PBEsol+SOC predicts that B2 ScRu (Pm-3m) has a N(E) within ~0.2 eV of E_F of 0.913 states/eV per atom and an average band velocity magnitude at E_F of 5.154 10⁵ m/s.
DFT-PBEsol predicts that ilmenite-type NbLiO3 has an average volume per atom of 11.0 Å^3/atom. In experiments on it, the volume is 11.26 Å³/atom (diffraction).
r2SCAN+rVV10 predicts that Rb2IO6N (Pc, No. 7) has a calculated smallest direct gap of 3.47 eV.
DFT-r2SCAN predicts that KPuO5C (P63/mmc, No. 194) has a maximum local moment m_max of 2.42 μB, a spontaneous magnetization of 0.00 T and an energy gain of the FM state over the most stable alternative spin configuration of -1 meV per magnetic atom.
r2SCAN+rVV10 predicts that Li3AlS3 (Cc) has a density of 1.92 g/cm^3 and a cohesive energy E_c of 3.99 eV per atom.
DFT-r2SCAN gives MoDyB4 (Pbam, No. 55) (remark: 4f moments left out) a magnetic moment of 0.00 μ_B/atom.
optB88-vdW predicts that B2 AlCo (Pm-3m, No. 221) has a N(E) within ~0.2 eV of E_F of 0.411 states/eV per atom.
a learned potential, on a structure that the potential relaxed and DFT didn't predicts that SbPO4 (Cm, No. 8) has a MLIP-relaxed volume (no DFT relaxation) of 13.56 Å^3/atom, a MLFF formation energy E_form of the MLFF-optimised structure without DFT re-optimisation of -2.121 eV per atom and a MLIP energy above competing phases (MLIP-relaxed structure, no DFT relaxation) of 13 meV atom⁻¹.
DFT-r2SCAN predicts that FeMnBa2O5 (Aem2, No. 39) has a calculated smallest direct gap of 1.49 eV.
DFT-r2SCAN predicts that FeCrP2 (Pmc21, No. 26) has a density of 5.87 g/cm^3, a formation energy ΔE_cp relative to the most competing phases of 40 meV atom⁻¹, a cohesive energy E_c of 4.20 eV per atom and a density of states at the Fermi energy of 0.14 per eV per atom.
DFT-PBEsol predicts that Ni substituting for Co (next to 9 Co and 3 Ru) in RuRh2Co3 (P3m1) (16.7% Ni) has a N(E) within ~0.4 eV of E_F of 1.227 states/eV per atom, a spin polarization near E_F of -17.15 %, a total spin magnetic moment of the cell of 9.615 μB and a maximum local spin moment of 1.825 μB.
DFT-r2SCAN gives Mg44Ba5P10 (Cmmm, No. 65) (wavelength: 800, thickness: 10) a minimum ħω_p over polarizations of 0.03 eV, a second-largest principal plasma energy ħω_p as a fraction of the largest of 0.99, a R(800 nm) of 84 %, a plasmonic figure of merit −ε′/ε″ at 800 nm of 1.66, a CIELAB lightness of 88 and an a* of 0.00.